## GaIn<sub>5</sub>Pd<sub>6</sub> [Cmmm]
r2SCAN results
R(450 nm): 43 %
R(550 nm): 47 %
R(633 nm): 52 %
R(650 nm): 58 %

## orthorhombic dicobalt silicide, evaluated at temperature T = 600 K
r2SCAN results
remark: metallic, and in good metals electrons carry most of the heat; the lattice part leaves out scattering by electrons, so may be too high
phonon thermal conductivity (κ<sub>ph</sub>): 4.5 W/(m K)
lattice contribution to thermal conductivity in the isotopically pure limit: 4.5 W/(m K)
phonon thermal conductivity κ<sub>ph</sub> in grains of size 100 nm: 3.7 W/(m K)
thermal diffusivity α (lattice only): 1.2 mm²/s
heat capacity at constant volume (C<sub>v</sub>): 3.83 MJ/(m³ K)
heat-capacity-weighted anharmonic linewidth (% of frequency): 3.0

## strontium gallium tantalate [I4/m], gallium-on-tantalum antisite defect (GaTa)
r2SCAN with HSE06 band edges results
zero-phonon line for electron capture in charge state -1: 4.44 eV
relaxation energy for electron capture in charge state -1: 1.01 eV
average phonon energy ⟨ħω⟩ for electron trapping at a defect of charge -1: 53 meV
lower-bound estimate of the Huang–Rhys parameter S for electron trapping in charge state -1: 19.2
classical CC-diagram barrier to nonradiative electron trapping by a defect of charge -1: 2.89 eV
luminescence peak if a centre of charge -1 captures an electron radiatively: 3.43 eV

## YGa12 [Fm-3m]
PBEsol results
lowest zone-centre optic mode frequency (negative when imaginary): -67.19 cm⁻¹

## CoO<sub>7</sub>P<sub>2</sub> [P2<sub>1</sub>]
HSE06 results
electronic dielectric constant: 5.89
real part of the refractive index: 2.43
refractive index anisotropy (Δn): 0.603
reflectance in the transparent region below the gap: 0.173
high-frequency polarizability α<sub>∞</sub>: 19.6 Å³ per formula unit

## Ga<sub>2</sub>GeSe [I-42d]
r2SCAN results
E<sub>form</sub>: -0.35 eV atom⁻¹

## CeAl2 [Fd-3m]
revTPSS results
volume: 20.5 Å³ per atom
experiment: volume = 21.74 Å³/atom (diffraction)

## BaMo<sub>3</sub>Se<sub>3</sub> [P6<sub>3</sub>/m]
r2SCAN results
hyperbolic bandwidth: 0.41 eV
mean imaginary part of the interband dielectric function from 800 to 2500 nm: 3.4

## Ge<sub>2</sub>Pb<sub>3</sub>Si [Imm2]
PBEsol results
remark: without LO-TO splitting
highest Γ-point phonon frequency: 349 cm⁻¹

## Rh<sub>6</sub>Ti<sub>5</sub>V(111) surface [P4/mmm]
r2SCAN results
γ<sub>surf</sub>: 2.24 J/m2

## HfPtS<sub>8</sub>Ti<sub>2</sub> [P3m1]
rVV10 results
bulk modulus B: 43 GPa

## CdGeMg [F-43m]
LDA results
bulk modulus B: 60 GPa

## P63/mmc Re(10-11) on I4/mcm AgAuF4(101)
r2SCAN+rVV10 results
remark: this method failed a lab check: work of separation
ideal work of separation: 3.34 J/m2

## Ca<sub>2</sub>PPd [P2<sub>1</sub>/m]
r2SCAN results
number of 4d electrons per palladium atom in filled states: 9.6
normalized first moment of the occupied Pd 4d projected density of states about E<sub>F</sub>: -3.05 eV
number of 3p electrons per phosphorus atom in filled states: 4.6
normalized first moment of the occupied P 3p projected density of states about E<sub>F</sub>: -2.87 eV

## chalcopyrite magnesium germanium arsenide, p-type carriers
HSE06 + spin-orbit coupling results
maximum power factor per unit relaxation time (PF/τ) for Seebeck magnitudes ≥ 100 μV/K at room temperature: 6.0 ×10¹⁰ W/(m K² s)

## clinopyroxene ZnSiO3 [C2/c], Cr on Zn's site, site 4e at 0 0.77 0.25
r2SCAN with HSE06 band edges results
transition level ε(+2/+3) measured from the VBM: 0.13 eV
transition level ε(+2/+3) measured down from the CBM: 5.41 eV
transition level ε(+1/+2) measured from the VBM: 1.12 eV
transition level ε(+1/+2) measured down from the CBM: 4.42 eV
transition level ε(0/+1) measured from the VBM: 3.37 eV
transition level ε(0/+1) measured down from the CBM: 2.18 eV